First-principles data

rhombohedral BAlN<sub>2</sub> (R-3m); PET-OMAD-S (machine-learned potential); volume 6.8 Å³/atom
cubic manganese indium oxide (Mn<sub>7</sub>InO<sub>12</sub>) (Im-3); r2SCAN; energy of formation -1.95 eV/atom
tetragonal TlMgPS<sub>4</sub> (I-4); r2SCAN+rVV10; volume 24.4 Å³/atom
monoclinic Lu<sub>2</sub>SbS<sub>3</sub>I<sub>3</sub> (P2<sub>1</sub>/m); r2SCAN+D4; energy of formation -1.43 eV/atom
hexagonal niobium molybdenum nitride (NbMoN<sub>2</sub>) (P6<sub>3</sub>/mmc); r2SCAN; density 8.640 g/cm³; mean distance to the nearest neighbour 2.200 Å; lattice constant a 2.901 Å; lattice constant c 11.44 Å; mean distance from the Nb site to its 6 nearest neighbours 2.197 Å
hexagonal intermetallic SrHgIn (P6<sub>3</sub>/mmc); r2SCAN; volume 29.1 Å³/atom
KLaO2 (R-3m), start: r²SCAN; G₀W₀@r2SCAN; least direct gap by G0W0 from r2SCAN 5.85 eV; excess of the least direct gap over the band gap by G0W0 from r2SCAN 0.00 eV
tetragonal lithium barium tin sulfide (Li<sub>2</sub>BaSnS<sub>4</sub>) (I-42m); r2SCAN; density 3.45 g/cm³; energy above competing phases -38 meV/atom; cohesive energy 3.99 eV/atom; vs experiment: density = 3.52 g/cm³ (tetragonal, calculated from X-ray cell)
Si5C3Ge2 (R3m); PET-OMAD-S (machine-learned potential); shear modulus (Hill average) 59.86 GPa; Young's modulus (Hill average) 155.1 GPa; elastic constant C11 181.5 GPa; elastic constant C12 65.34 GPa; elastic constant C13 104.6 GPa; elastic constant C33 271.2 GPa
CuPt-ordered GaP<sub>0.5</sub>As<sub>0.5</sub>; r2SCAN; calculated band gap 1.46 eV; vs experiment: GaP0.5As0.5 (alloy, F-43m): band gap = 2.0 eV (300 K)
ThI2Cl2 (I2_12_12_1); PBE; density 3.26 g/cm³; energy above competing phases 48 meV/atom; cohesive energy 4.04 eV/atom
trigonal ordered In<sub>0.5</sub>Ga<sub>0.5</sub>N (P3m1); r2SCAN; mean electron mass 0.10 m_e
rhombohedral calcium palladium titanium oxide (Ca<sub>2</sub>PdTiO<sub>6</sub>) (R3); HSE06; calculated least direct gap 3.44 eV
ZrTi2HfN4 (P4mm); r2SCAN; volume 10.8 Å³/atom
HfTaC2 (P4/mmm); PBEsol; elastic Debye temperature 584.0 K
TiAl3-type Pd<sub>3</sub>Tl (I4/mmm); r2SCAN with the coupling to phonons; Sommerfeld coefficient γ in r2SCAN 3.65 mJ/(mol K²)
TaTiMo2 (Fm-3m); PET-MAD-S 1.6 (machine-learned potential); volume 16.4 Å³/atom
rhombohedral copper indium sulfide (CuInS<sub>2</sub>) (R-3m); PBE; lowest optical phonon at the zone centre (negative if imaginary) 73.69 cm⁻¹
wurtzite aluminum nitride, -1.5% [1-100] uniaxial strain; r2SCAN+D3(BJ); hole mass (harmonic mean over directions) 0.723 m_e
orthorhombic sodium hafnium nitride (NaHf<sub>2</sub>N<sub>3</sub>) (Immm); r2SCAN; static permittivity 79.2
thiospinel ZnCo<sub>2</sub>S<sub>4</sub>; r2SCAN, harmonic; lowest optical phonon at Γ (negative if imaginary) by r2SCAN 132 cm⁻¹; highest phonon at Γ without the LO shift by r2SCAN 419 cm⁻¹; lowest phonon among the waves that double the cell (negative if imaginary) by r2SCAN 85 cm⁻¹; most imaginary phonon (negative, or 0 if there is none) by r2SCAN 0 cm⁻¹; top of the phonon spectrum by r2SCAN 419 cm⁻¹; mean phonon frequency by r2SCAN 275 cm⁻¹
trigonal MoPoO<sub>4</sub>(SeO<sub>3</sub>) (P3m1); the Bethe-Salpeter equation (on r2SCAN's bands); binding energy of the lowest singlet exciton by the Bethe-Salpeter equation 0.588 eV; height of the lowest singlet exciton above the lowest triplet 567.2 meV
monoclinic OsSbP (P2<sub>1</sub>/c); r2SCAN; bulk modulus 169 GPa
rhombohedral ordered K<sub>0.5</sub>Na<sub>0.5</sub>Cl (R-3m); r2SCAN+rVV10; net moment 0.00 μB/atom